Laboratory data

When Pb3O4 (tetragonal, P42/mbc, 28 atoms per cell) is measured, the volume of the conventional unit cell is 509 Å³, or 18.18 Å³ per atom. When NdMg (Pm-3m, 2 atoms per cell, diffraction) is measured, the volume of the conventional unit cell is 58.46 Å³, or 29.23 Å³ per atom. Researchers measured Na4Zr2(SiO4)3 (rhombohedral, R-3c, hexagonal axes, 126 atoms per cell, single crystal, X-ray diffraction) and found that its volume of the conventional unit cell is 1621 Å³, or 12.87 Å³ per atom. When Mo8Ga41 (V8Ga41 type, R-3, hexagonal axes, 147 atoms per cell) is measured, the volume of the conventional unit cell is 2569 Å³, or 17.48 Å³ per atom. Researchers measured Cs2UPd3S6 (Fmmm, 96 atoms per cell, 100 K, diffraction) and found that its volume of the conventional unit cell is 2494 Å³, or 25.98 Å³ per atom. Researchers measured LaAs (Fm-3m, Z = 4) and found that its volume of the conventional unit cell is 234.5 Å³, or 29.32 Å³ per atom. When BiAsO4 (I41/a, Z = 4, diffraction) is measured, the volume of the conventional unit cell is 301.9 Å³, or 12.58 Å³ per atom. Researchers measured CaTa2O6 (Pnma, 36 atoms per cell, diffraction) and found that its volume of the conventional unit cell is 446.7 Å³, or 12.41 Å³ per atom.